Zn(NH<sub>3</sub>)CO<sub>3</sub> in Pna2<sub>1</sub>, N vacancy (V<sub>N</sub>) / r2SCAN+rVV10 with HSE06 band edges / zero phonon line (hole capture at charge 0) 3.61 eV / relaxation energy (hole capture at charge 0) 2.36 eV / mean phonon energy (hole capture at charge 0) 99 meV / lower bound on the Huang Rhys factor (hole capture at charge 0) 23.7 / classical barrier to nonradiative capture (hole capture at charge 0) 0.17 eV / emission peak if radiative (hole capture at charge 0) 1.26 eV
Hf2NbPt in P4/mmm / r²SCAN / mean Bader basin volume (Hf) 15.3 Å³ / mean Bader basin volume (Nb) 20.6 Å³ / mean Bader basin volume (Pt) 24.1 Å³
NiCo<sub>3</sub>N in Pm-3m / r²SCAN / mean Bader charge (Co) 0.51 e / mean Bader charge (Ni) -0.11 e / mean Bader charge (N) -1.41 e
Heusler InCu<sub>2</sub>Ti / GGA-PBEsol / density 8.212 g/cm³ / mean distance to the nearest neighbour 2.670 Å / lattice constant a 6.166 Å / mean distance from the Ti site to its 8 nearest neighbours 2.670 Å; vs lab value: a = 6.222 Å (diffraction)
CoPt3O6 in Cmmm, at 600 K / r2SCAN+U / lattice thermal conductivity (a) 12 W/(m K) / lattice thermal conductivity (b) 10 W/(m K) / lattice thermal conductivity (c) 17 W/(m K)
Ga<sub>3</sub>V<sub>5</sub> in I4/mcm / r²SCAN / elastic constant (C11) 290 GPa / elastic constant (C12) 53.2 GPa / elastic constant (C13) 61.6 GPa / elastic constant (C33) 257 GPa / elastic constant (C44) 71.8 GPa / elastic constant (C66) 106 GPa
La6PTe3S2 in C2/m / r2SCAN+rVV10 / band centre from the Fermi level (filled shells, Te 5s) -11.88 eV / electrons per atom (filled shells, Te 5p) 4.4 / band centre from the Fermi level (filled shells, Te 5p) -3.55 eV / electrons per atom (filled shells, S 3p) 4.5 / band centre from the Fermi level (filled shells, S 3p) -4.64 eV
Ir<sub>2</sub>RhCo<sub>2</sub>Ca<sub>2</sub>B<sub>4</sub> in Fmmm / r²SCAN / quadrupole coupling size (Co) 25.4 MHz / highest NQR line (Co) 5.18 MHz / field gradient Vzz (Rh) 8.87 ×10²¹ V/m² / field gradient Vzz (B) 0.95 ×10²¹ V/m² / field gradient's asymmetry (B) 0.30
Rh<sub>3</sub>Ru in Cmmm / optB86b-vdW / volume 13.7 Å³/atom
perovskite NiTlO<sub>3</sub> / r2SCAN+U / magnetisation 0.22 T
NiZr<sub>2</sub>Si in P2<sub>1</sub>/m / r²SCAN / width of hyperbolic range 0.00 eV / mean interband ε2 from 800 to 2500 nm 35
RhLa<sub>7</sub>Br<sub>12</sub> in R-3 / r2SCAN+rVV10 / net magnetic moment 0.06 μB/atom
BaFeBP2O9 in P-1 / r2SCAN+U / field gradient Vzz (B) -1.27 ×10²¹ V/m² / field gradient's asymmetry (B) 0.49 / quadrupole coupling size (B) 1.25 MHz / highest NQR line (B) 0.647 MHz
Ti<sub>2</sub>Sr<sub>2</sub>BaO<sub>7</sub> in I4/mmm, mobile electrons / HSE06 with spin–orbit coupling / Seebeck coefficient at 300 K (doping 1e+18 per cm³) -526 μV/K / Seebeck coefficient at 300 K (doping 1e+19 per cm³) -329 μV/K / Seebeck coefficient at 300 K (doping 1e+20 per cm³) -147 μV/K / Seebeck coefficient at 300 K (doping 1e+21 per cm³) -26 μV/K
Bi<sub>4</sub>Mg<sub>4</sub>Rb<sub>2</sub>KCs in I4mm / HSE06 / lowest optical phonon at the zone centre (negative if imaginary) 49.67 cm⁻¹
W<sub>2</sub>BaTeO<sub>9</sub> in P2<sub>1</sub>, mobile electrons / HSE06 with spin–orbit coupling / Seebeck coefficient at 300 K (doping 1e+18 per cm³) -717 μV/K / Seebeck coefficient at 300 K (doping 1e+19 per cm³) -519 μV/K / Seebeck coefficient at 300 K (doping 1e+20 per cm³) -323 μV/K / Seebeck coefficient at 300 K (doping 1e+21 per cm³) -140 μV/K
Sr3GeO5 in P4/ncc, F on O's site, site 4c at 0.25 0.25 0.29 / r2SCAN with HSE06 band edges / unpaired electrons (charge +1) 0.00 / unpaired electrons (charge 0) 1 / unpaired electrons (charge -1) 0.00
sigma-phase AlTa<sub>2</sub> / r²SCAN / bulk modulus 185 GPa
Al<sub>5</sub>PAs<sub>2</sub>Sb<sub>2</sub> in Imm2 / GGA-PBEsol (remark: doubtful) / mean electronic relative permittivity 10.47 / mean lattice thermal conductivity at 300 K 26.95 W/(m K) / mean lattice thermal conductivity at 300 K with a single isotope of each element 27.33 W/(m K) / long-wavelength refractive index (mean over directions) 3.236
Au2AlBO4 in I-4 / GGA-PBEsol / density of states within about 0.2 eV of the Fermi level 0.438 states/eV per atom
Nb2MnH2 in P-3, double counting: fixed, bands: r2scan, kelvin: 600 / r2SCAN+DMFT at 600 K with a fixed double counting / magnetic ions' share of the states at the poorer edge of the gap by DMFT, taken as 0 if there is no gap or a wide band sets it 0.00 %
Ta2Pd3 in I4/mmm, (110) surface, 7.9 Å film / HSEsol / calculated band gap 0.00 eV
CoK<sub>3</sub>Cs<sub>3</sub>F<sub>8</sub> in C2/m / r2SCAN+U / formation energy -2.78 eV/atom
orthorhombic K2ZnCl4 (potassium zinc chloride) in Pna2_1, #33, (110) surface, top layer 2 Cl, then K, from the bulk band edges / HSE06 / surface ionization energy 7.32 eV